First-principles data

ZnAl₂SiN₄ [I-42m]
functional: r2SCAN
calculated density: 4.09 g/cm³
E_hull (compound itself excluded from the hull): 14 meV/atom
cohesive energy per atom: 5.35 eV/atom

BaIn₂ [Imma]
functional: r2SCAN
ħω_p,a: 2.7 eV
plasma energy ħω_p in the b direction: 1.8 eV
ħω_p,c: 2.0 eV

AcGaAlH [P3m1]
functional: r2SCAN
electric field gradient V_zz at Al: 2.08 ×10²¹ V/m²
quadrupole asymmetry parameter for aluminum: 0.00
absolute value of the nuclear quadrupole coupling constant of aluminum: 7.37 MHz
maximum aluminum nuclear quadrupole resonance (NQR) frequency: 2.21 MHz
electric field gradient V_zz at H: 0.177 ×10²¹ V/m²
quadrupole asymmetry parameter for hydrogen: 0.00

AgMo(PO4)F2 [P21/c]
functional: r2SCAN+rVV10
remark: the magnetic order is undecided
maximum on-site magnetic moment: 1.02 Bohr magnetons
saturation magnetization: 0.00 T
energy gain of the FM state over the most stable alternative spin configuration: 0.0 meV per magnetic atom

Ga₆P₂As₃Sb [Pm], Pb-for-Ga substitution (next to 1 As and 3 P), 1/12 substitution
functional: HSE06
calculated highest occupied to lowest unoccupied eigenvalue gap: 0.000 eV

CaNi₂O₄ [P2/c]
functional: HSE06
magnitude of the largest Ni magnetic moment within atomic spheres: 0.88 Bohr magnetons
magnitude of the largest O magnetic moment within atomic spheres: 0.15 Bohr magnetons

Na₃Ca₂TaSe₆ [C2/m]
functional: r2SCAN+rVV10
electron DOS mass m_de: 1.7 mₑ
conduction band effective density of states N_c at 300 K: 5.8e+19 cm^-3
spacing of the two lowest CBs: 0.18 eV
hole effective mass m_h*: 0.78 mₑ
hole DOS effective mass: 1.3 mₑ
effective valence band density of states (300 K): 3.6e+19 cm^-3

AgInTeS [Cc]
functional: r2SCAN+rVV10 and r2SCAN
electron polaron coupling constant α: 0.237
e⁻ polaron binding energy: 6.1 meV
effective mass of the electron polaron: 0.098 mₑ
hole Fröhlich coupling constant: 0.463
polaron binding energy for holes: 12 meV
average LO phonon energy: 26 meV

In₆AsP₅ [P31m]
functional: HSE06
calculated band gap: 1.3 eV

gaspéite (nickel carbonate), +2% strain applied along the [1-100] axis
functional: PBEsol
remark: not the ground state
average volume per atom: 9 Å³ per atom
measured: unstrained NiCO3 (R-3c): volume = 9.05 Å³/atom (diffraction)

γ-TiCu [P4/nmm]
functional: r2SCAN
average volume per atom: 14 Å³ per atom
measured: volume = 14.22 Å³/atom (diffraction)

ZrTiVSe₆ [Cm]
functional: vdW-DF2
magnetic moment per atom: 0.1 μ_B/atom